Computed values

1. Li4IrH4 [I4/m]: r²SCAN+rVV10 atomic volume 8.9 Å3/atom
2. Nb2CP [P63/mmc]: GGA-PBEsol atomic volume 13.3 Å3/atom
3. ordered TaSn0.5Si0.5C2 [P3m1], 2:2 superlattice: PET-MAD-S 1.6 (machine-learned potential) atomic volume 13.7 Å3/atom
4. RbAu3S2 [P-3m1]: HSE06 hybrid DFT atomic volume 30.9 Å3/atom
5. alpha-Li2O: rigid-ion Morse (force field) atomic volume 8.2 Å3/atom [expt.: volume = 8.18 Å³/atom (diffraction)]
6. anatase TiO2 [I41/amd], ε_biax = -1% in the (001) plane: GGA-PBE atomic volume 11.7 Å3/atom [expt.: unstrained TiO2 (I41/amd): volume = 11.37 Å³/atom (298 K, diffraction)]
7. Li2CaTiO4 [Pmn21]: r2SCAN meta-GGA atomic volume 11.8 Å3/atom
8. Al [Fm-3m], uniaxially strained by +1% along [001]: GGA-PBE atomic volume 16.5 Å3/atom [expt.: unstrained Al (Fm-3m): volume = 16.60 Å³/atom (diffraction)]
9. cubic perovskite LiBaF3: PET-MAD-S 1.6 (machine-learned potential) atomic volume 12.6 Å3/atom
10. Rb3CuCl5 [C2/c]: r²SCAN+rVV10 atomic volume 29.0 Å3/atom
11. ordered In0.5Sc0.5N [P3m1]: r2SCAN meta-GGA atomic volume 15.0 Å3/atom
12. Ti5MoAu2 [P-4m2]: r²SCAN+rVV10 atomic volume 16.1 Å3/atom
13. Mg2RhH6 [Fm-3m]: r²SCAN+rVV10 atomic volume 7.8 Å3/atom
14. ordered Sn0.5Si0.5O2 [Cmmm]: rigid-ion Morse (force field) atomic volume 10.1 Å3/atom
15. ordered Si0.5Ge0.25Sn0.25 [Fmm2]: GGA-PBEsol atomic volume 25.2 Å3/atom
16. LiOsCa2O6 [Fm-3m]: GGA-PBE atomic volume 11.5 Å3/atom